Simulation summary

Within GLLB-SC, Pb3Cl4Br2 in No. 164 is found to have a calculated minimum direct energy gap of 5.390 eV.
When ScNbO4 (monoclinic wolframite-type, P2/c) is measured, the band gap is 4.8 eV (powder, UV-vis diffuse reflectance). Within DD-RSH-CAM with spin-orbit coupling, ScNbO4 (scandium orthoniobate) in No. 12 is found to have a calculated E_g of 6.19 eV.
A V_O center in berlinite-type gallium orthophosphate (6c lattice site at (0.09, 0.68, 0.27) in reduced coordinates) was studied in r2SCAN with HSE06 band edges (remark: further charges may be stable), where its transition level ε(0/2+) measured from the VBM equals 2.52 eV and its transition level ε(0/2+) measured down from the CBM equals 4.16 eV.
Within r2SCAN with HSE06 band edges, a Ni_i center in 2H-barium nickel trioxide is found to have a transition level ε(+/2+) measured from the VBM of 1.96 eV, a transition level ε(+/2+) measured down from the CBM of 1.29 eV, a transition level ε(2-/-) measured from the VBM of 2.88 eV and a transition level ε(2-/-) measured down from the CBM of 0.37 eV.
Zr6Zn5Al in No. 71 was studied in r2SCAN, where its abs. cross section per particle volume (small sphere in water, 400–700 nm) equals 12 μm²/μm³ and its abs. cross section per particle volume (small sphere in water, 700–1350 nm) equals 4.2 μm²/μm³.
As measured, Cu2HgSnSe4 (I-42m) has a volume of 24.25 Å³/atom (diffraction). Cu2HgSnSe4 in No. 38 was studied in MACE-MPA-0 (machine-learned potential), where its volume equals 25.7 Å³ per atom.
Within r2SCAN, Y6AuSe5(010) surface in No. 12 (film 18.2 angstroms in thickness) is found to have a calculated E_g of 0.00 eV.
Y3MgCu4 in R-3m was studied in r2SCAN, where its Y–Cu nearest-neighbor distance equals 2.85 Å and its Mg–Cu nearest-neighbor distance equals 2.90 Å.